Computed values

r2SCAN+rVV10 and r2SCAN predicts that 1T-hafnium diselenide in P-3m1, no. 164 has a strongest Raman line of 203 cm-1, a strongest Raman line percent of area of 83, a strongest Raman line efficiency of 5200 ×10⁻⁹ per cm per sr, a total Raman efficiency of 6200 ×10⁻⁹ per cm per sr and a mean electronic permittivity of 9.49. In the lab, it shows an electronic permittivity of 7.25 (in the basal plane, FTIR micro-reflectance). r2SCAN gives WBa2O3F4 in Cc, no. 9 a strongest Raman line of 937 cm-1, a strongest Raman line percent of area of 34, a strongest Raman line efficiency of 150 ×10⁻⁹ per cm per sr, a total Raman efficiency of 440 ×10⁻⁹ per cm per sr and a mean electronic permittivity of 2.99. r2SCAN gives Sn2CdBeP4 in I-4, no. 82 a strongest Raman line of 291 cm-1, a strongest Raman line percent of area of 36, a strongest Raman line efficiency of 9300 ×10⁻⁹ per cm per sr, a total Raman efficiency of 26000 ×10⁻⁹ per cm per sr and a mean electronic permittivity of 10.34. r2SCAN gives wurtz-kesterite SnZnLi2S4 a strongest Raman line of 339 cm-1, a strongest Raman line percent of area of 15, a strongest Raman line efficiency of 310 ×10⁻⁹ per cm per sr, a total Raman efficiency of 2100 ×10⁻⁹ per cm per sr and a mean electronic permittivity of 4.64. r2SCAN gives ZnCd2S3 in Imm2, no. 44 a strongest Raman line of 296 cm-1, a strongest Raman line percent of area of 20, a strongest Raman line efficiency of 66 ×10⁻⁹ per cm per sr, a total Raman efficiency of 320 ×10⁻⁹ per cm per sr and a mean electronic permittivity of 5.51. r2SCAN gives hexagonal SnPt a strongest Raman line of 140 cm-1. r2SCAN gives ZnHgS2 in Pmc2_1, no. 26 a strongest Raman line of 290 cm-1, a strongest Raman line percent of area of 26, a strongest Raman line efficiency of 520 ×10⁻⁹ per cm per sr, a total Raman efficiency of 2000 ×10⁻⁹ per cm per sr and a mean electronic permittivity of 6.86. r2SCAN predicts that BaGeSi3O9 in P-6c2, no. 188 has a strongest Raman line of 569 cm-1, a strongest Raman line percent of area of 29, a strongest Raman line efficiency of 24 ×10⁻⁹ per cm per sr, a total Raman efficiency of 84 ×10⁻⁹ per cm per sr and a mean electronic permittivity of 2.79. r2SCAN+rVV10 and r2SCAN predicts that TlSbP2S6 in P2_1, no. 4 has a strongest Raman line of 289 cm-1, a strongest Raman line percent of area of 9, a strongest Raman line efficiency of 1500 ×10⁻⁹ per cm per sr, a total Raman efficiency of 17000 ×10⁻⁹ per cm per sr and a mean electronic permittivity of 6.62. r2SCAN predicts that La2Sn2O7 (lanthanum stannate) in Fd-3m, no. 227 has a strongest Raman line of 292 cm-1, a strongest Raman line percent of area of 49, a strongest Raman line efficiency of 180 ×10⁻⁹ per cm per sr, a total Raman efficiency of 370 ×10⁻⁹ per cm per sr and a mean electronic permittivity of 4.19. r2SCAN predicts that BaGeB2S6 in P1, no. 1 has a strongest Raman line of 366 cm-1, a strongest Raman line percent of area of 24, a strongest Raman line efficiency of 960 ×10⁻⁹ per cm per sr, a total Raman efficiency of 3900 ×10⁻⁹ per cm per sr and a mean electronic permittivity of 5.73. r2SCAN gives VInMg2O6 in R3, no. 146 a strongest Raman line of 265 cm-1, a strongest Raman line percent of area of 20, a strongest Raman line efficiency of 760 ×10⁻⁹ per cm per sr, a total Raman efficiency of 3700 ×10⁻⁹ per cm per sr and a mean electronic permittivity of 5.04. r2SCAN+rVV10 and r2SCAN gives BiSbO3 in Pnnm a strongest Raman line of 196 cm-1, a strongest Raman line percent of area of 29, a strongest Raman line efficiency of 980 ×10⁻⁹ per cm per sr, a total Raman efficiency of 3400 ×10⁻⁹ per cm per sr and a mean electronic permittivity of 5.17. r2SCAN+rVV10 and r2SCAN predicts that C10H24BrN2NaO5 in C2, no. 5 has a strongest Raman line of 3041 cm-1, a strongest Raman line percent of area of 19, a strongest Raman line efficiency of 99 ×10⁻⁹ per cm per sr, a total Raman efficiency of 510 ×10⁻⁹ per cm per sr and a mean electronic permittivity of 2.51. r2SCAN gives AlY3O6 in Cmc2_1, no. 36 a strongest Raman line of 447 cm-1, a strongest Raman line percent of area of 10, a strongest Raman line efficiency of 16 ×10⁻⁹ per cm per sr, a total Raman efficiency of 160 ×10⁻⁹ per cm per sr and a mean electronic permittivity of 3.68. r2SCAN+rVV10 and r2SCAN predicts that MgHgCd2Se4 in I-42m has a strongest Raman line of 67 cm-1, a strongest Raman line percent of area of 45, a strongest Raman line efficiency of 470 ×10⁻⁹ per cm per sr, a total Raman efficiency of 1000 ×10⁻⁹ per cm per sr and a mean electronic permittivity of 6.50. r2SCAN predicts that CrN (chromium nitride) in P-6m2, no. 187 has a strongest Raman line of 549 cm-1. r2SCAN gives AgZnPS4 in I-4 a strongest Raman line of 53 cm-1, a strongest Raman line percent of area of 27, a strongest Raman line efficiency of 750 ×10⁻⁹ per cm per sr, a total Raman efficiency of 2700 ×10⁻⁹ per cm per sr and a mean electronic permittivity of 5.39. r2SCAN gives Zr3La4O12 in P1, no. 1 a strongest Raman line of 68 cm-1, a strongest Raman line percent of area of 12, a strongest Raman line efficiency of 100 ×10⁻⁹ per cm per sr, a total Raman efficiency of 860 ×10⁻⁹ per cm per sr and a mean electronic permittivity of 4.44. r2SCAN gives GeSi7O16 in P3_121, no. 152 a strongest Raman line of 458 cm-1, a strongest Raman line percent of area of 48, a strongest Raman line efficiency of 49 ×10⁻⁹ per cm per sr, a total Raman efficiency of 100 ×10⁻⁹ per cm per sr and a mean electronic permittivity of 2.44.